Calculated properties

DFT (r2SCAN) run on orthorhombic BCrNO (Pmc21), at 300 K finished: frequency below which heat is carried in 100 nm grains (50%) = 208 cm-1, frequency below which heat is carried in 100 nm grains (90%) = 440 cm-1
r2SCAN+rVV10 run on Tl2ZrCl5F (I4mm) finished: field gradient Vzz (F) = 0.58 ×10²¹ V/m², field gradient's asymmetry (F) = 0.00
DFT (r2SCAN) run on rhombohedral Fe9LaSc2 (R-3m) finished: plasma frequency = 3.20 eV, rms Fermi velocity = 3.09 ×10⁵ m/s, resistivity times mean free path = 17.1 ×10⁻¹⁶ Ω m², lowest plasma frequency = 2.68 eV, highest plasma frequency = 3.43 eV, resistivity times mean free path along best axis = 13.9 ×10⁻¹⁶ Ω m²
r2SCAN+rVV10 shifted to the HSE06 gap run on monoclinic In2LaSe4Y (P2/m) finished: refractive index at long wavelengths = 2.88, electronic permittivity = 8.27, refractive index at 589 nm = 3.31, birefringence at long wavelengths = 0.134, birefringence at 589 nm = 0.302, onset of direct absorption at 1 per μm = 2.04 eV
r2SCAN+rVV10 run on RbKFe2P2 (P4mm) finished: exfoliation energy = 21.6 meV/Å², exfoliation energy = 53 meV/atom, layer states at Fermi level = 0.76 per eV per atom, layer step in vacuum level = 0.07 eV, layer thickness between outermost nuclei = 6.16 Å
DFT (r2SCAN) run on monoclinic Cu2MnS3 (C2/m) finished: states at the Fermi level = 0.41 per eV per atom
HSE06+SOC run on YAgSeS (P21), electrons finished: Seebeck coefficient at 600 K (doping 1e+18 per cm³) = -500 μV/K, Seebeck coefficient at 600 K (doping 1e+19 per cm³) = -306 μV/K, Seebeck coefficient at 600 K (doping 1e+20 per cm³) = -153 μV/K, Seebeck coefficient at 600 K (doping 1e+21 per cm³) = -95 μV/K
DFT (r2SCAN) run on Ba2NiIrIn4 (Amm2) finished: volume = 26.1 Å³/atom
DFT (r2SCAN) run on orthorhombic Ni2Sc3Si2 (Pbcm) finished: states at the Fermi level per eV per atom of its element (Sc 3d) = 0.98, states at the Fermi level per eV per atom of its element (Ni 3d) = 0.54, states at the Fermi level per eV per atom of its element (Si 3p) = 0.33
r2SCAN0 run on trigonal Br2I4Sn3 (P-3m1), at 6 GPa finished: computed band gap = 2.40 eV
r2SCAN+rVV10 run on rhombohedral Al3AsSe3 (01-12) (R3m) (remark: may be polar) finished: surface energy = 0.76 J/m2
r2SCAN+U run on SrV2SbO8 (C2/m) finished: interband ε2 (3 eV) = 0.21, interband ε2 (5 eV) = 4.9
DFT (r2SCAN) run on Cu host with Ir solute at T = 850 K finished: free energy of segregation to grain boundaries = -0.123 eV, segregation energy at the deepest site = -0.261 eV, volume added per dissolved atom = 3.79 Å³
hybrid DFT (HSE06) run on orthorhombic BaS3Sn (Pnma), Sn on the S site, site 4c at 0.47 0.25 0.1 (remark: further charges may be stable) finished: transition level above valence band (+4/+2) = 0.65 eV, transition level below conduction band (+4/+2) = 1.04 eV, transition level above valence band (+2/0) = 1.11 eV, transition level below conduction band (+2/0) = 0.58 eV, transition level above valence band (0/-2) = 1.62 eV, transition level below conduction band (0/-2) = 0.07 eV
DFT (r2SCAN) run on RhPb/6H-SiC(0001) stack finished: interface energy = 0.36 J/m²
HSE12s run on tetragonal Ag5Mg4Zr (P4/mmm) finished: computed band gap = 0.00 eV
DFT (r2SCAN) run on tetragonal FeGeHf (I4/mmm) finished: electrons per atom (filled shells, Hf 5d) = 3.2, band centre from the Fermi level (filled shells, Hf 5d) = -2.34 eV, electrons per atom (filled shells, Fe 3d) = 6.7, band centre from the Fermi level (filled shells, Fe 3d) = -2.72 eV, electrons per atom (filled shells, Ge 4s) = 1.3, band centre from the Fermi level (filled shells, Ge 4s) = -9.48 eV
r2SCAN with HSE06 band edges run on cubic Sc2O3 (Ia-3), interstitial Al finished: unpaired electrons (charge +3) = 0.00, unpaired electrons (charge +1) = 0.00, unpaired electrons (charge 0) = 1, unpaired electrons (charge -1) = 0.00
hybrid DFT (HSE06) run on RbK2I3 (P-3m1) finished: computed band gap = 4.88 eV
DFT (r2SCAN) run on Zr5Rh2In4 (Pbam) finished: bulk modulus = 119 GPa
DFT (r2SCAN) run on amorphous Hf71Si20Y9 oxynitride with 50% N (remark: a learned potential made the glass) finished: static dielectric constant = 21.2
r2SCAN+U run on fairfieldite (Ca2Mn(PO4)2·2H2O) finished: nearest neighbours (H–O) = 0.99 Å, nearest neighbours (P–O) = 1.52 Å, nearest neighbours (Mn–O) = 2.14 Å, nearest neighbours (Ca–O) = 2.33 Å
DFT-PBEsol run on NaMgVO4 (Cmcm) finished: volume = 11.9 Å³/atom
r2SCAN+rVV10 run on monoclinic C6H16Cl4CoN2 (C2/c) finished: electron density of states mass = 14 m_e, effective density of conduction states at 300 K = 1.4e+21 per cm³, distance to the next conduction band of its spin = 0.00 eV, distance to the conduction bottom of the other spin = 2.36 eV, hole density of states mass = 19 m_e, effective density of valence states at 300 K = 2.2e+21 per cm³
HSEsol run on tetragonal BBe4 (P4/nmm) finished: volume = 7.8 Å³/atom; vs experiment: volume = 8.00 Å³/atom (diffraction)
r2SCAN+rVV10 run on F-43m GaSb(110) on Ia-3 Y2O3(110) finished: work of separation = 0.55 J/m², shortest distance across = 1.88 Å, interface dipole = 1.38 eV
DFT (r2SCAN) run on SrGeTeO6 (P312) finished: volume = 13.5 Å³/atom; vs experiment: volume = 13.34 Å³/atom (diffraction)
r2SCAN+rVV10 run on hexagonal As2CaSr (P-62m) finished: permittivity at 633 nm (ε1) = 16, permittivity at 633 nm (ε2) = 15
r2SCAN with HSE06 band edges run on double perovskite La2O6PtZn, Li-for-Zn substitution, in the growth that favours it most (remark: further charges may be stable) finished: formation energy with Fermi level in mid gap = -0.73 eV
hybrid DFT (HSE06) run on triclinic HfI8Zr (P-1) finished: computed least direct gap = 2.75 eV, computed band gap with spin-orbit coupling = 2.50 eV
DFT (r2SCAN) run on monoclinic Ag2Ba3Sr2 (C2/m) finished: field gradient's asymmetry (Sr) = 0.05, field gradient's asymmetry (Ag) = 0.57
DFT (r2SCAN) run on tetragonal AgGe4Ir3Sr2 (P-4m2) finished: reflectance (450 nm) = 46 %, reflectance (550 nm) = 55 %, reflectance (633 nm) = 63 %, reflectance (650 nm) = 65 %